Calculated properties

Formula; Space group; Case; Theory; Result; expt.
scheelite strontium tungstate; I41/a; -; vdW-DF2; "lattice constant a 5.539 Å; lattice constant c 12.300 Å"; a = 5.4, c = 11.9 Å (tetragonal)
Lu5Si3; P63/mcm; -; r2SCAN0; "lattice constant a 8.215 Å; lattice constant c 6.161 Å"; a = 8.21, c = 6.14 Å (Mn5Si3 type)
InAl2NAs2; I-4m2; -; r²SCAN; "lattice constant a 3.824 Å; lattice constant c 15.70 Å"; -
green phase BaYb2CuO5; -; -; HSE; "lattice constant a 12.036 Å; lattice constant b 5.601 Å; lattice constant c 7.087 Å"; a = 12.065, b = 5.615, c = 7.057 Å (diffraction, on the paper's own axes)
Rb2MgHF3; Immm; -; HSE; "lattice constant a 4.096 Å; lattice constant b 4.090 Å; lattice constant c 13.91 Å; density 3.611 g/cm³; mean distance to the nearest neighbour 2.268 Å; shortest distance between two atoms 1.997 Å"; -
Tl2Cr2PbO8; R-3m; Ge substituting for Cr, 1 in 4; r²SCAN; "lattice constant a 5.723 Å; lattice constant c 22.11 Å; mean distance from the doped site to its 4 nearest neighbours 1.754 Å; change in volume per atom 0.917 %"; -
Ga3Al3PAs5; Pmm2; point defect Hg_Ga (next to 3 As and 1 P), 1 in 6; r²SCAN; "lattice constant a 3.964 Å; lattice constant b 12.07 Å; lattice constant c 5.711 Å; mean distance from the doped site to its 4 nearest neighbours 2.597 Å; change in volume per atom 1.710 %"; -
Cs3AuO (cesium auride oxide); P63/mmc; -; r²SCAN; "lattice constant a 7.864 Å; lattice constant c 7.095 Å; density 5.346 g/cm³; mean distance to the nearest neighbour 3.035 Å; shortest distance between two atoms 2.810 Å"; a = 7.83, c = 7.06 Å (diffraction)
InAl2NP2; I-4m2; point defect O_N, 1 in 5; r²SCAN; "lattice constant a 3.744 Å; lattice constant c 15.36 Å; mean distance from the doped site to its 4 nearest neighbours 2.133 Å; change in volume per atom 0.668 %"; -
CsCdAuS2; Cmme; -; MS2; "lattice constant a 6.589 Å; lattice constant b 14.219 Å; lattice constant c 6.020 Å"; a = 6.583, b = 14.055, c = 6.037 Å (diffraction, on the paper's own axes)
V3B2; P4/mbm; point defect Pb_V (6-fold site), 1 in 18; r²SCAN; "lattice constant a 5.758 Å; lattice constant c 3.063 Å; mean distance from the doped site to its 6 nearest neighbours 2.464 Å; change in volume per atom 3.950 %"; -
Zr6IrTe2; P31m; -; r²SCAN; "lattice constant a 7.826 Å; lattice constant c 3.692 Å"; -